Simulation summary

| crystal | space group | case | functional | remark | result | experiment |
|---|---|---|---|---|---|---|
| Sr₂SnPbSi | Pm | - | r²SCAN | without LO-TO splitting | highest phonon wavenumber at q = 0 (without LO–TO splitting) 284 cm-1 | - |
| Ti₃W(PO₄)₆ | R3 | C_O center, 9b position, fractional coordinates 0.18, 0.72, 0.83 | r2SCAN with HSE06 band edges | further charges may be stable | transition level ε(+4/+3) measured from the VBM 1.27 eV; transition level ε(+4/+3) measured down from the CBM 2.66 eV; transition level ε(+3/+2) measured from the VBM 1.56 eV; transition level ε(+3/+2) measured down from the CBM 2.37 eV; transition level ε(+2/+1) measured from the VBM 2.33 eV; transition level ε(+2/+1) measured down from the CBM 1.60 eV | - |
| Ba2Pt2ZnCd | C2/m | - | BEEF-vdW | - | formation energy -0.7 eV per atom | - |
| strontium thioaluminate (SrAl₂S₄) | I422 | constrained to the BaAl₂S₄ lattice | SG4 | - | lowest q = 0 optical phonon frequency ν_opt (minus sign if imaginary) 55.57 cm-1 | - |
| LaHfAu2Ga2 | P-6m2 | - | GGA-PBEsol | without LO-TO splitting | highest phonon wavenumber at q = 0 (without LO–TO splitting) 211 cm-1 | - |
| sodium antimony hexafluoride (NaSbF₆) | Fm-3m | (100)-oriented surface | DD-RSH-CAM, as a correction to r2SCAN+rVV10 | - | surface DD-RSH-CAM ionization potential 15.88 eV; surface electron affinity χ calculated with DD-RSH-CAM 2.15 eV | - |
| SrPt₄Bi₆ | C2/c | - | r²SCAN | - | ⟨d⟩ from the Bi site to its 4 NNs 2.815 angstrom | - |
| Sr2N2I | P-1 | - | r²SCAN | - | electronic DOS in a window of about ±0.4 eV centered on the Fermi energy 0.403 states/eV per atom | - |
| Sr3ScP3 | P21/c | Mg on Sc's site | HSE | further charges may be stable | transition level ε(+3/-1) measured from the VBM 0.46 eV; transition level ε(+3/-1) measured down from the CBM 1.89 eV | - |
| Sr₁₃Ca₃ | Amm2 | - | r²SCAN | - | convex hull distance ΔE_hull 16 meV per atom; cohesive energy (E_coh) 1.84 eV per atom; density 2.41 g/cc | - |
| BiSc4TeSe2 | P2/m | - | r²SCAN | - | first-neighbor distance r(Sc–Se) 2.72 angstrom; first-neighbor distance r(Bi–Sc) 2.96 angstrom; first-neighbor distance r(Sc–Te) 2.99 angstrom | - |
| CaMgPH | R-3m | - | r²SCAN | - | lowest q = 0 optical phonon frequency ν_opt (minus sign if imaginary) 126.5 cm-1 | - |
| Ca₃Rh | Pnma | - | r²SCAN | - | average Ca Bader charge 1.10 e; average Rh Bader charge -3.31 e | - |
| Ni9Ga2Al | P4/mmm | - | r²SCAN | - | principal component of the electric field gradient at the gallium site 0.14 ×10²¹ V/m²; EFG asymmetry parameter η at the Ga site 0.00; unsigned quadrupole coupling constant (QCC) of Ga 0.569 MHz; highest pure quadrupole resonance frequency of gallium 0.284 MHz; principal component of the electric field gradient at the aluminum site -0.09 ×10²¹ V/m²; EFG asymmetry parameter η at the Al site 0.00 | - |
| stibivanite (VSb₂O₅) | C2/c | - | r2SCAN+U | - | volume per atom 15 Å^3/atom | volume 14.76 Å³/atom (diffraction) |
| Ba₃AgCd₂In | Cmcm | - | r²SCAN | - | net spin moment 0.0 μ_B/atom | - |